First-principles data

Q: What does r2SCAN+rVV10 give for C10H9Cl2NO3 (P-1)?
A: The mean C Bader volume is 8.6 Å3, the mean H Bader volume is 5.2 Å3, the mean O Bader volume is 17.2 Å3, the mean N Bader volume is 14.2 Å3 and the mean Cl Bader volume is 29.3 Å3.

Task: estimate the r2SCAN+U shifted to the HSE06 gap result for Fe3O24P6SbSr2 (R3).
Answer: refractive index in the long-wavelength limit 1.73, ε_∞ 2.99, refractive index n (λ = 589 nm) 1.76, Δn (long-wavelength limit) 0.030, birefringence (λ = 589 nm) 0.031 and Abbe number (ν_d) 30

Q: What does HSE06 + SOC give for Rh2TeO6 (P42/mnm)?
A: The intrinsic thermopower at 900 K is -697 μV K⁻¹.

Task: estimate the DFT-r2SCAN result for EuHg2In (Fm-3m).
Answer: real relative permittivity (n² − k²) at 633 nm -17 and imaginary part of the dielectric function at 633 nm 11

Task: estimate the DFT-r2SCAN result for NiCu4Zn3 (C2/m).
Answer: main component V_zz of the EFG tensor at Ni 1.46 ×10²¹ V/m², EFG asymmetry parameter η at the Ni site 0.77, absolute value of eQV_zz/h at the nickel nucleus 5.70 MHz and highest NQR transition frequency for Ni 3.12 MHz

Task: estimate the r2SCAN+rVV10 with HSE06 band edges result for Immm CsO(010) on I4/mcm KInTe2(100).
Answer: VBM of the film relative to the substrate 0.845 eV and CBM of the film relative to the substrate 2.46 eV

Task: estimate the DFT-r2SCAN result for β-SrCN2 (R-3m).
Answer: bulk/shear modulus ratio 4.79, speed of sound (longitudinal) 5.08 km/s, transverse acoustic velocity 2.05 km/s, mean sound speed 2.32 km/s, Θ_D 268 K and minimum lattice thermal conductivity 0.77 W m-1 K-1

Q: What does optB88-vdW give for Ba2Br2FH (P-4m2)?
A: The θ_D from the mean sound velocity is 222.3 K.

Q: What does DFT-r2SCAN give for O4Sc2Sr (Ama2) (-0.5% biaxial strain in the (010) plane)?
A: The average volume per atom is 16.9 Å3/atom.

Task: estimate the DFT-HSE06 result for a zirconium–beryllium defect pair (Zr_Ga–Be_Ga) in β-Ga2O3 (C2/m).
Answer: E_b for (Be_Ga-Zr_Ga)^{1+} formed from Be_Ga^{0} + Zr_Ga^{1+} (positive means attraction) 0.10 eV and E_b for (Be_Ga-Zr_Ga)^{0} formed from Be_Ga^{1-} + Zr_Ga^{1+} (positive means attraction) 0.62 eV

Q: What does r2SCAN with HSE06 band edges give for a silicon-site vacancy (V_Si) in ordered ZnSiAs1.5P0.5 (C2)?
A: The number of unpaired spins in charge state +2 is 0.00, the number of unpaired spins in charge state +1 is 1, the number of unpaired spins in charge state 0 is 0.00, the number of unpaired spins in charge state -2 is 2, the number of unpaired spins in charge state -3 is 1 and the number of unpaired spins in charge state -4 is 0.00.

Q: What does DFT-r2SCAN give for the AgAl3Ca3Ge2(11-21) surface (P-62m) (terminated by half a layer of AgAl over 2 Ge and, on the other side, terminated by half a layer of AgAl over Ca)?
A: The γ_avg is 1.05 J/m² and the half the trace of the mean surface stress tensor (tensile positive) is 0.7 N/m.

Q: What does r2SCAN + SOC give for holes in CsCO2N5 (C2/c) (remark: The holes are so heavy that they may hop rather than move in bands, which the calculation assumes)?
A: The Seebeck coefficient S at T = 600 K and doping concentration 1e+18 cm⁻³ is 872 μV K⁻¹, the Seebeck coefficient S at T = 600 K and doping concentration 1e+19 cm⁻³ is 674 μV K⁻¹, the Seebeck coefficient S at T = 600 K and doping concentration 1e+20 cm⁻³ is 475 μV K⁻¹ and the Seebeck coefficient S at T = 600 K and doping concentration 1e+21 cm⁻³ is 274 μV K⁻¹.

Task: estimate the r2SCAN+rVV10 result for CaCl8Li2Zr (P-1).
Answer: electron effective mass along the c axis 1.3 m0 and electron effective mass at 14° from the normal to the ac plane 4.2 m0

Task: estimate the r2SCAN+rVV10 result for Rb2KAg3Bi2 (R-3m).
Answer: ab-plane hole mass 1.1 m0 and hole effective mass along c 0.62 m0

Task: estimate the HSE06+D3 result for Ag2CdGeTe4 (I-4).
Answer: heat of formation -0.16 eV atom⁻¹

Task: estimate the DFT-r2SCAN result for AgCo2Zr2 (C2/m).
Answer: average volume per atom 16.5 Å3/atom

Task: estimate the DFT-r2SCAN result for Ag7Al4Zn (C2/m).
Answer: nearest-neighbour Ag–Zn distance 2.72 angstrom and nearest-neighbour Ag–Al distance 2.74 angstrom

Task: estimate the r2SCAN+rVV10 result for As3Ba2Zn2 (C2/m).
Answer: 5p orbital population per Ba atom (occupied states) 6.0, occupied Ba 5p band center relative to the valence band maximum -13.64 eV, 3d orbital population per Zn atom (occupied states) 10, occupied Zn 3d band center relative to the valence band maximum -7.43 eV, 4s orbital population per As atom (occupied states) 1.8 and occupied As 4s band center relative to the valence band maximum -10.63 eV

Q: What does r2SCAN + SOC give for holes in InSeF (C2/m)?
A: The Seebeck coefficient S at T = 300 K and doping concentration 1e+18 cm⁻³ is 572 μV K⁻¹, the Seebeck coefficient S at T = 300 K and doping concentration 1e+19 cm⁻³ is 375 μV K⁻¹, the Seebeck coefficient S at T = 300 K and doping concentration 1e+20 cm⁻³ is 190 μV K⁻¹ and the Seebeck coefficient S at T = 300 K and doping concentration 1e+21 cm⁻³ is 52 μV K⁻¹.

Task: estimate the r2SCAN+rVV10 and r2SCAN result for CuIn3Se5 (P1) (remark: signs depend on the cell's orientation).
Answer: d11 coefficient -1.5 pC/N, d12 coefficient 2.5 pC/N, d13 coefficient -1.6 pC/N, d14 coefficient 5.2 pC/N, d15 coefficient 2.6 pC/N and d16 coefficient 1.6 pC/N

Q: What does r2SCAN shifted to the HSE06 gap give for LaO2Rb (P63/mmc)?
A: The ordinary index n_o at 589 nm (E ⊥ c) is 1.92 and the refractive index n in the crystallographic c direction at λ = 589 nm is 1.83.

Q: What does RPA+ on HSE06's orbitals give for W migration by the interstitial mechanism in InP (zinc-blende, charge +1, unpaired electrons: 1) (remark: The search reached its limit of time before it had tried every likely hop, so a lower path is likelier than usual; If the spin changes on the way, to 3 unpaired electrons, the barrier in r2SCAN could be as low as 0.95 eV; If the spin changes on the way, to 3 unpaired electrons, the barrier in HSE06 could be as low as 0.78 eV)?
A: The migration barrier in all three dimensions is 1.22 eV.

Task: estimate the rev-vdW-DF2 result for B9C3F15 (R-3).
Answer: net magnetic moment μ 0.00 Bohr magnetons per atom

Q: What does DFT-r2SCAN give for Cu4Te4Ti (I-42m) (+1.5% uniaxial strain along [110])?
A: The lowest optical phonon frequency at Γ (imaginary shown as negative) is 63.50 cm-1, the ⟨ε_∞⟩ is 11.79 and the polarization-averaged long-wavelength refractive index is 3.434.

Q: What does DFT-r2SCAN give for Na2O7Se2 (P-1) (at 300 K)?
A: The median MFP of heat-carrying phonons is 6.6 nm, the median group velocity of heat-carrying phonons is 2.0 km/s and the median lifetime of heat-carrying phonons is 2.8 ps.

Q: What does DFT-r2SCAN give for Al4CaZn2 (Cmmm)?
A: The bulk modulus B_0 is 72 GPa.

Q: What does DFT-PBEsol give for BaBrPSr (R3m) (remark: doubtful)?
A: The static relative permittivity is 13.7.

Task: estimate the DFT-r2SCAN result for Mn6NbZr5 (Immm).
Answer: μ_Nb -1.04 μ_B

Task: estimate the r2SCAN+D3(BJ) result for ordered Hf0.6Zr0.4Se1.2Te0.8 (P3m1).
Answer: a 3.840 angstrom and c 32.23 angstrom

Task: estimate the r2SCAN+rVV10 result for FeLa4Sb2Se10 (Pbcm).
Answer: average volume per atom 25.2 Å3/atom
In the lab, FeLa4Sb2Se10 (Pbcm) shows a volume of 25.19 Å³/atom (293 K, diffraction).

Q: What does DFT-r2SCAN give for rock-salt LaO (Fm-3m)?
A: The rigidity modulus is 65.9 GPa, the elastic modulus (E) is 170 GPa, the Poisson's ratio is 0.29, the mass density is 7.54 g/cm³, the bulk modulus of elasticity is 135 GPa and the elastic anisotropy (universal index) is 0.53.